DFT results

Q: What does DFT-PBEsol give for tetragonal lanthanum dicarbide (LaC2)?
A: The lowest zone-center optical phonon frequency (negative if imaginary) is 289.0 cm⁻¹, the isotropically averaged linear thermal expansion coefficient (TEC) at room temperature is 9.740 ×10⁻⁶ K⁻¹, the in-plane (⊥ c) coefficient of linear thermal expansion at room temperature is 13.40 ×10⁻⁶ K⁻¹, the c-axis coefficient of thermal expansion (CTE) at room temperature is 2.415 ×10⁻⁶ K⁻¹, the macroscopic Grüneisen parameter at room temperature is 1.440 and the isobaric heat capacity at room temperature is 60.24 J/(mol K).

Task: estimate the PET-OMAD-S (machine-learned potential) result for full-Heusler LiIrGa2 (at a pressure of 3 GPa).
Answer: lowest zone-center optical phonon frequency (negative if imaginary) 155.3 cm⁻¹, isotropically averaged linear thermal expansion coefficient (TEC) at room temperature 12.42 ×10⁻⁶ K⁻¹, macroscopic Grüneisen parameter at room temperature 1.865, isobaric heat capacity at room temperature 92.64 J/(mol K) and entropy at 298.15 K 127.28 J/(mol K)

Task: estimate the PET-OMAD-S (machine-learned potential) result for tetragonal In2AlAs3 (No. 119).
Answer: lowest zone-center optical phonon frequency (negative if imaginary) 49.83 cm⁻¹, isotropically averaged linear thermal expansion coefficient (TEC) at room temperature 6.231 ×10⁻⁶ K⁻¹, macroscopic Grüneisen parameter at room temperature 0.731, isobaric heat capacity at room temperature 140.46 J/(mol K) and entropy at 298.15 K 215.10 J/(mol K)

Task: estimate the DFT-PBEsol result for hexagonal ScAgO2 (No. 194).
Answer: lowest zone-center optical phonon frequency (negative if imaginary) 42.77 cm⁻¹, isotropically averaged linear thermal expansion coefficient (TEC) at room temperature 6.404 ×10⁻⁶ K⁻¹, in-plane (⊥ c) coefficient of linear thermal expansion at room temperature 9.886 ×10⁻⁶ K⁻¹, macroscopic Grüneisen parameter at room temperature 1.032, isobaric heat capacity at room temperature 81.00 J/(mol K) and entropy at 298.15 K 95.48 J/(mol K)

Q: What does PET-OMAD-S (machine-learned potential) give for Cu3Au-type HfRh3?
A: The lowest zone-center optical phonon frequency (negative if imaginary) is 134.6 cm⁻¹, the isotropically averaged linear thermal expansion coefficient (TEC) at room temperature is 8.580 ×10⁻⁶ K⁻¹, the macroscopic Grüneisen parameter at room temperature is 2.133, the isobaric heat capacity at room temperature is 96.68 J/(mol K) and the entropy at 298.15 K is 136.48 J/(mol K).

Q: What does DFT-PBEsol give for orthorhombic PtCuAl (No. 44)?
A: The lowest zone-center optical phonon frequency (negative if imaginary) is 123.7 cm⁻¹, the isotropically averaged linear thermal expansion coefficient (TEC) at room temperature is 11.57 ×10⁻⁶ K⁻¹, the macroscopic Grüneisen parameter at room temperature is 2.236, the isobaric heat capacity at room temperature is 71.82 J/(mol K) and the entropy at 298.15 K is 98.94 J/(mol K).

Task: estimate the PET-OMAD-S (machine-learned potential) result for half-Heusler zirconium nickel tin (ZrNiSn) (No. 216).
Answer: lowest zone-center optical phonon frequency (negative if imaginary) 196.9 cm⁻¹, isotropically averaged linear thermal expansion coefficient (TEC) at room temperature 9.176 ×10⁻⁶ K⁻¹, macroscopic Grüneisen parameter at room temperature 1.650, isobaric heat capacity at room temperature 71.31 J/(mol K) and entropy at 298.15 K 95.13 J/(mol K)
Experimentally, it has a linear thermal expansion coefficient of 12.1 10⁻⁶/K (313 to 963 K, dilatometry).

Task: estimate the PET-OMAD-S (machine-learned potential) result for half-Heusler TiPtSn.
Answer: lowest zone-center optical phonon frequency (negative if imaginary) 184.3 cm⁻¹, isotropically averaged linear thermal expansion coefficient (TEC) at room temperature 7.690 ×10⁻⁶ K⁻¹, macroscopic Grüneisen parameter at room temperature 1.648, isobaric heat capacity at room temperature 71.34 J/(mol K) and entropy at 298.15 K 101.82 J/(mol K)

Q: What does PET-OMAD-S (machine-learned potential) give for rhombohedral sodium bismuth sulfide (NaBiS2) (No. 166)?
A: The lowest zone-center optical phonon frequency (negative if imaginary) is 92.83 cm⁻¹, the isotropically averaged linear thermal expansion coefficient (TEC) at room temperature is 23.13 ×10⁻⁶ K⁻¹, the in-plane (⊥ c) coefficient of linear thermal expansion at room temperature is 17.30 ×10⁻⁶ K⁻¹, the c-axis coefficient of thermal expansion (CTE) at room temperature is 34.79 ×10⁻⁶ K⁻¹, the macroscopic Grüneisen parameter at room temperature is 1.706 and the isobaric heat capacity at room temperature is 98.52 J/(mol K).

Task: estimate the PET-OMAD-S (machine-learned potential) result for dolomite CaMgC2O6 (No. 148).
Answer: lowest zone-center optical phonon frequency (negative if imaginary) 142.7 cm⁻¹, isotropically averaged linear thermal expansion coefficient (TEC) at room temperature 8.582 ×10⁻⁶ K⁻¹, macroscopic Grüneisen parameter at room temperature 0.924, isobaric heat capacity at room temperature 158.1 J/(mol K) and entropy at 298.15 K 160.6 J/(mol K)
In the lab, it shows a linear thermal expansion coefficient of 14 10⁻⁶/K (dolomite, ordered, powder, 298 to 1000 K, high P-T synchrotron X-ray diffraction), a Grüneisen parameter of 1.087 (single crystal, 298 K, thermodynamic, with Hill average bulk modulus), a heat capacity of 157.53 J/(mol K) (dolomite, single crystal, 298 K) and a standard entropy of 155.2 J/(mol K) (298.15 K, evaluated compilation).

Q: What does DFT-PBEsol give for hexagonal AuGaO2 (No. 194)?
A: The lowest zone-center optical phonon frequency (negative if imaginary) is 50.35 cm⁻¹, the isotropically averaged linear thermal expansion coefficient (TEC) at room temperature is 7.841 ×10⁻⁶ K⁻¹, the in-plane (⊥ c) coefficient of linear thermal expansion at room temperature is 9.304 ×10⁻⁶ K⁻¹, the c-axis coefficient of thermal expansion (CTE) at room temperature is 4.916 ×10⁻⁶ K⁻¹, the macroscopic Grüneisen parameter at room temperature is 1.430 and the isobaric heat capacity at room temperature is 80.88 J/(mol K).

Q: What does DFT-PBEsol give for cubic perovskite cesium cadmium fluoride (CsCdF3)?
A: The lowest zone-center optical phonon frequency (negative if imaginary) is 76.02 cm⁻¹, the isotropically averaged linear thermal expansion coefficient (TEC) at room temperature is 13.81 ×10⁻⁶ K⁻¹, the macroscopic Grüneisen parameter at room temperature is 1.196, the isobaric heat capacity at room temperature is 117.95 J/(mol K) and the entropy at 298.15 K is 184.55 J/(mol K).

Task: estimate the PET-OMAD-S (machine-learned potential) result for cubic AuAgLi2 (No. 225).
Answer: lowest zone-center optical phonon frequency (negative if imaginary) 88.73 cm⁻¹, isotropically averaged linear thermal expansion coefficient (TEC) at room temperature 29.22 ×10⁻⁶ K⁻¹, macroscopic Grüneisen parameter at room temperature 2.061, isobaric heat capacity at room temperature 93.00 J/(mol K) and entropy at 298.15 K 135.08 J/(mol K)

Task: estimate the PET-OMAD-S (machine-learned potential) result for α-copper indium diselenide (CuInSe2).
Answer: lowest zone-center optical phonon frequency (negative if imaginary) 53.30 cm⁻¹, isotropically averaged linear thermal expansion coefficient (TEC) at room temperature 6.769 ×10⁻⁶ K⁻¹, macroscopic Grüneisen parameter at room temperature 0.740, isobaric heat capacity at room temperature 96.12 J/(mol K) and entropy at 298.15 K 162.24 J/(mol K)
Experiment gives it a linear thermal expansion coefficient of 6.6 10⁻⁶/K (chalcopyrite, 300 K) and a standard entropy of 163 J/(mol K) (298 K, EMF).

Task: estimate the DFT-PBEsol result for hcp Sc (P63/mmc) (at 2 GPa).
Answer: lowest zone-center optical phonon frequency (negative if imaginary) 138.9 cm⁻¹, isotropically averaged linear thermal expansion coefficient (TEC) at room temperature 7.502 ×10⁻⁶ K⁻¹, macroscopic Grüneisen parameter at room temperature 0.800, isobaric heat capacity at room temperature 24.94 J/(mol K) and entropy at 298.15 K 33.32 J/(mol K)
Experiment gives Sc (P63/mmc) at ambient pressure a linear thermal expansion coefficient of 10.2 10⁻⁶/K (polycrystal, 295 K, CRC Handbook value), a heat capacity of 25.5 J/(mol K) (298.15 K, evaluated compilation) and a standard entropy of 34.6 J/(mol K) (298.15 K, evaluated compilation). Experiment gives Sc (hcp (α), P63/mmc) at ambient pressure a Grüneisen parameter of 1.16 (298 K).

Task: estimate the PET-OMAD-S (machine-learned potential) result for cubic barium stannate (BaSnO3) (at a pressure of 10 GPa).
Answer: lowest zone-center optical phonon frequency (negative if imaginary) 140.5 cm⁻¹, isotropically averaged linear thermal expansion coefficient (TEC) at room temperature 6.027 ×10⁻⁶ K⁻¹, macroscopic Grüneisen parameter at room temperature 1.367, isobaric heat capacity at room temperature 102.25 J/(mol K) and entropy at 298.15 K 117.85 J/(mol K)
Measurements on BaSnO3 (Pm-3m) at ambient pressure find a linear thermal expansion coefficient of 9.3 10⁻⁶/K (ceramic, 300 to 1773 K, 95% dense, dilatometry).

Q: What does PET-OMAD-S (machine-learned potential) give for tetragonal LiBeAs (No. 129)?
A: The lowest zone-center optical phonon frequency (negative if imaginary) is 113.5 cm⁻¹, the isotropically averaged linear thermal expansion coefficient (TEC) at room temperature is 19.47 ×10⁻⁶ K⁻¹, the in-plane (⊥ c) coefficient of linear thermal expansion at room temperature is 18.82 ×10⁻⁶ K⁻¹, the c-axis coefficient of thermal expansion (CTE) at room temperature is 20.78 ×10⁻⁶ K⁻¹, the macroscopic Grüneisen parameter at room temperature is 1.243 and the isobaric heat capacity at room temperature is 64.50 J/(mol K).

Q: What does DFT-PBEsol give for wurtzite ZnS (P63mc) (at 2.5 GPa)?
A: The lowest zone-center optical phonon frequency (negative if imaginary) is 66.54 cm⁻¹, the isotropically averaged linear thermal expansion coefficient (TEC) at room temperature is 4.941 ×10⁻⁶ K⁻¹, the in-plane (⊥ c) coefficient of linear thermal expansion at room temperature is 5.183 ×10⁻⁶ K⁻¹, the c-axis coefficient of thermal expansion (CTE) at room temperature is 4.455 ×10⁻⁶ K⁻¹, the macroscopic Grüneisen parameter at room temperature is 0.671 and the isobaric heat capacity at room temperature is 44.74 J/(mol K).
As measured, ZnS (phase not stated) at ambient pressure has a Grüneisen parameter of 0.75 (high-temperature value, thermal expansion). As measured, ZnS (sphalerite, F-43m) at ambient pressure has a heat capacity of 46 J/(mol K). As measured, ZnS (wurtzite 2H, P63mc) at ambient pressure has a linear thermal expansion coefficient of 6.2 10⁻⁶/K (298 K, average coefficient).

Task: estimate the DFT-PBEsol result for tetragonal HfCo2Si2 (No. 139).
Answer: lowest zone-center optical phonon frequency (negative if imaginary) 142.8 cm⁻¹, isotropically averaged linear thermal expansion coefficient (TEC) at room temperature 7.601 ×10⁻⁶ K⁻¹, macroscopic Grüneisen parameter at room temperature 1.710, isobaric heat capacity at room temperature 108.85 J/(mol K) and entropy at 298.15 K 122.00 J/(mol K)

Task: estimate the DFT-PBEsol result for trigonal CdZnSSe (No. 156).
Answer: lowest zone-center optical phonon frequency (negative if imaginary) 46.49 cm⁻¹, isotropically averaged linear thermal expansion coefficient (TEC) at room temperature 5.473 ×10⁻⁶ K⁻¹, in-plane (⊥ c) coefficient of linear thermal expansion at room temperature 6.338 ×10⁻⁶ K⁻¹, c-axis coefficient of thermal expansion (CTE) at room temperature 3.743 ×10⁻⁶ K⁻¹, macroscopic Grüneisen parameter at room temperature 0.623 and isobaric heat capacity at room temperature 93.76 J/(mol K)

Q: What does DFT-PBEsol give for tetragonal In2PAs (No. 115)?
A: The lowest zone-center optical phonon frequency (negative if imaginary) is 55.46 cm⁻¹, the isotropically averaged linear thermal expansion coefficient (TEC) at room temperature is 4.632 ×10⁻⁶ K⁻¹, the macroscopic Grüneisen parameter at room temperature is 0.590, the isobaric heat capacity at room temperature is 93.12 J/(mol K) and the entropy at 298.15 K is 143.00 J/(mol K).

Task: estimate the PET-OMAD-S (machine-learned potential) result for AlB2-type NbB2 (P6/mmm).
Answer: lowest zone-center optical phonon frequency (negative if imaginary) 402.6 cm⁻¹, isotropically averaged linear thermal expansion coefficient (TEC) at room temperature 8.317 ×10⁻⁶ K⁻¹, in-plane (⊥ c) coefficient of linear thermal expansion at room temperature -4.090 ×10⁻⁶ K⁻¹, c-axis coefficient of thermal expansion (CTE) at room temperature 33.13 ×10⁻⁶ K⁻¹, macroscopic Grüneisen parameter at room temperature 2.062 and isobaric heat capacity at room temperature 50.70 J/(mol K)
Experimentally, it has a linear thermal expansion coefficient of 8.2 10⁻⁶/K (mean coefficient, dilatometry), a linear thermal expansion coefficient of 5.51 10⁻⁶/K (polycrystal, in the basal plane, 298 to 1023 K, high-temperature X-ray diffraction), a linear thermal expansion coefficient of 9.21 10⁻⁶/K (polycrystal, along c, 298 to 1023 K, high-temperature X-ray diffraction) and a heat capacity of 48 J/(mol K) (hexagonal).

Q: What does PET-OMAD-S (machine-learned potential) give for rhombohedral sodium yttrium sulfide (NaYS2) (No. 166)?
A: The lowest zone-center optical phonon frequency (negative if imaginary) is 125.5 cm⁻¹, the isotropically averaged linear thermal expansion coefficient (TEC) at room temperature is 23.99 ×10⁻⁶ K⁻¹, the in-plane (⊥ c) coefficient of linear thermal expansion at room temperature is 10.04 ×10⁻⁶ K⁻¹, the c-axis coefficient of thermal expansion (CTE) at room temperature is 51.89 ×10⁻⁶ K⁻¹, the macroscopic Grüneisen parameter at room temperature is 1.966 and the isobaric heat capacity at room temperature is 96.96 J/(mol K).

Task: estimate the PET-OMAD-S (machine-learned potential) result for antifluorite potassium selenide (K2Se) (No. 225).
Answer: lowest zone-center optical phonon frequency (negative if imaginary) 115.8 cm⁻¹, isotropically averaged linear thermal expansion coefficient (TEC) at room temperature 30.83 ×10⁻⁶ K⁻¹, macroscopic Grüneisen parameter at room temperature 1.415, isobaric heat capacity at room temperature 76.23 J/(mol K) and entropy at 298.15 K 135.93 J/(mol K)

Task: estimate the PET-OMAD-S (machine-learned potential) result for O3-NaScO2 (R-3m).
Answer: lowest zone-center optical phonon frequency (negative if imaginary) 162.9 cm⁻¹, isotropically averaged linear thermal expansion coefficient (TEC) at room temperature 13.84 ×10⁻⁶ K⁻¹, in-plane (⊥ c) coefficient of linear thermal expansion at room temperature 11.76 ×10⁻⁶ K⁻¹, c-axis coefficient of thermal expansion (CTE) at room temperature 18.00 ×10⁻⁶ K⁻¹, macroscopic Grüneisen parameter at room temperature 1.448 and isobaric heat capacity at room temperature 82.32 J/(mol K)

Q: What does DFT-PBEsol give for trigonal RuRh (No. 164)?
A: The lowest zone-center optical phonon frequency (negative if imaginary) is 116.5 cm⁻¹, the isotropically averaged linear thermal expansion coefficient (TEC) at room temperature is 6.481 ×10⁻⁶ K⁻¹, the in-plane (⊥ c) coefficient of linear thermal expansion at room temperature is 5.967 ×10⁻⁶ K⁻¹, the c-axis coefficient of thermal expansion (CTE) at room temperature is 7.507 ×10⁻⁶ K⁻¹, the macroscopic Grüneisen parameter at room temperature is 2.102 and the isobaric heat capacity at room temperature is 48.26 J/(mol K).

Q: What does DFT-PBEsol give for zircon-type ScPO4 (I41/amd)?
A: The lowest zone-center optical phonon frequency (negative if imaginary) is 119.1 cm⁻¹, the isotropically averaged linear thermal expansion coefficient (TEC) at room temperature is 5.386 ×10⁻⁶ K⁻¹, the in-plane (⊥ c) coefficient of linear thermal expansion at room temperature is 5.412 ×10⁻⁶ K⁻¹, the c-axis coefficient of thermal expansion (CTE) at room temperature is 5.335 ×10⁻⁶ K⁻¹, the macroscopic Grüneisen parameter at room temperature is 1.000 and the isobaric heat capacity at room temperature is 98.58 J/(mol K).
Experimentally, it has a linear thermal expansion coefficient of 5.5 10⁻⁶/K (zircon, 293 to 1473 K, average over axes, high-temperature XRD), a linear thermal expansion coefficient of 8.4 10⁻⁶/K (zircon, along c, 293 to 1473 K, high-temperature XRD) and a heat capacity of 93.05 J/(mol K) (298 K).

Task: estimate the DFT-PBEsol result for tetragonal LiTiO2 (No. 141).
Answer: lowest zone-center optical phonon frequency (negative if imaginary) 224.3 cm⁻¹, isotropically averaged linear thermal expansion coefficient (TEC) at room temperature 11.42 ×10⁻⁶ K⁻¹, macroscopic Grüneisen parameter at room temperature 1.698, isobaric heat capacity at room temperature 76.16 J/(mol K) and entropy at 298.15 K 57.36 J/(mol K)

Task: estimate the DFT-PBEsol result for L21 TiCu2Al (at a pressure of 4 GPa).
Answer: lowest zone-center optical phonon frequency (negative if imaginary) 154.3 cm⁻¹, isotropically averaged linear thermal expansion coefficient (TEC) at room temperature 10.03 ×10⁻⁶ K⁻¹, macroscopic Grüneisen parameter at room temperature 1.680, isobaric heat capacity at room temperature 93.56 J/(mol K) and entropy at 298.15 K 117.28 J/(mol K)

Q: What does PET-OMAD-S (machine-learned potential) give for cubic TiNi2Sn (No. 225) (at a pressure of 6 GPa)?
A: The lowest zone-center optical phonon frequency (negative if imaginary) is 134.0 cm⁻¹, the isotropically averaged linear thermal expansion coefficient (TEC) at room temperature is 15.77 ×10⁻⁶ K⁻¹, the macroscopic Grüneisen parameter at room temperature is 3.009, the isobaric heat capacity at room temperature is 98.20 J/(mol K) and the entropy at 298.15 K is 141.52 J/(mol K).
When TiNi2Sn (cubic full Heusler, Fm-3m) at ambient pressure is measured, the linear thermal expansion coefficient is 13.3 10⁻⁶/K (295 K, dilatometry).

Task: estimate the DFT-PBEsol result for PbSb2O6-type CaSb2O6 (P-31m).
Answer: lowest zone-center optical phonon frequency (negative if imaginary) 136.6 cm⁻¹, isotropically averaged linear thermal expansion coefficient (TEC) at room temperature 7.145 ×10⁻⁶ K⁻¹, macroscopic Grüneisen parameter at room temperature 0.868, isobaric heat capacity at room temperature 167.76 J/(mol K) and entropy at 298.15 K 165.06 J/(mol K)

Task: estimate the DFT-PBEsol result for cubic NaAg2 (No. 227).
Answer: lowest zone-center optical phonon frequency (negative if imaginary) 64.58 cm⁻¹, isotropically averaged linear thermal expansion coefficient (TEC) at room temperature 19.42 ×10⁻⁶ K⁻¹, macroscopic Grüneisen parameter at room temperature 1.689, isobaric heat capacity at room temperature 75.36 J/(mol K) and entropy at 298.15 K 125.19 J/(mol K)